Computed values

Task: estimate the GGA-PBEsol result for Ti2RuAl (space group P4/mmm).
Answer: lowest zone-center optical phonon frequency (negative if imaginary) 172.2 cm-1, e-ph resistivity at 300 K (I ∥ ab) 54.01 μΩ-cm, phonon resistivity ρph parallel to c at T = 300 K 94.28 μΩ-cm and mean free path of electrons at 300 K 2.088 nm

Task: estimate the PET-OMat-S (machine-learned potential) result for NbWMo2 (space group Cmmm).
Answer: lowest zone-center optical phonon frequency (negative if imaginary) 96.68 cm-1

Task: estimate the GGA-PBEsol result for HfSiC2 (space group R3m).
Answer: lowest zone-center optical phonon frequency (negative if imaginary) 124.6 cm-1

Task: estimate the LDA result for cubic BaZrO3 (+2.4% uniaxial strain along [111], other dimensions held).
Answer: lowest zone-center optical phonon frequency (negative if imaginary) 79.12 cm-1 and direction-averaged optical dielectric constant 4.932
Experimentally, unstrained BaZrO3 (Pm-3m) has an electronic permittivity of 4.

Q: What does GGA-PBEsol give for coesite (SiO2) (space group C2/c) (-4.5% biaxial strain in the (001) plane, other dimensions held)?
A: The lowest zone-center optical phonon frequency (negative if imaginary) is 76.98 cm-1.

Task: estimate the GGA-PBEsol result for AgCu2In (space group P-6m2).
Answer: lowest zone-center optical phonon frequency (negative if imaginary) 87.09 cm-1

Q: What does EAM (force field) give for fluorite-type PtAl2 (space group Fm-3m) (at 1.5 GPa)?
A: The lowest zone-center optical phonon frequency (negative if imaginary) is 220.7 cm-1.

Q: What does GGA-PBE give for PbSb2O6-type SrSb2O6 (space group P-31m)?
A: The lowest zone-center optical phonon frequency (negative if imaginary) is 118.4 cm-1.

Task: estimate the GGA-PBEsol result for clausthalite (PbSe) (+2.4% uniaxial strain along [001]).
Answer: lowest zone-center optical phonon frequency (negative if imaginary) -25.39 cm-1

Task: estimate the LDA result for NiRhAl2 (space group P4/mmm).
Answer: lowest zone-center optical phonon frequency (negative if imaginary) 159.4 cm-1

Task: estimate the SevenNet-0 (machine-learned potential) result for NbVCN (space group P3m1).
Answer: lowest zone-center optical phonon frequency (negative if imaginary) 74.75 cm-1

Q: What does GGA-PBEsol give for LaCo2B2 (space group I4/mmm) (+2% uniaxial strain along [001])?
A: The lowest zone-center optical phonon frequency (negative if imaginary) is 121.3 cm-1, the e-ph resistivity at 300 K (I ∥ ab) is 25.09 μΩ-cm, the phonon resistivity ρph parallel to c at T = 300 K is 16.78 μΩ-cm, the electron-phonon coupling strength λ is 0.329 and the mean free path of electrons at 300 K is 7.095 nm.
Experimentally, unstrained LaCo2B2 (I4/mmm) has a resistivity of 70 μΩ cm (polycrystal, 300 K, DC four-probe).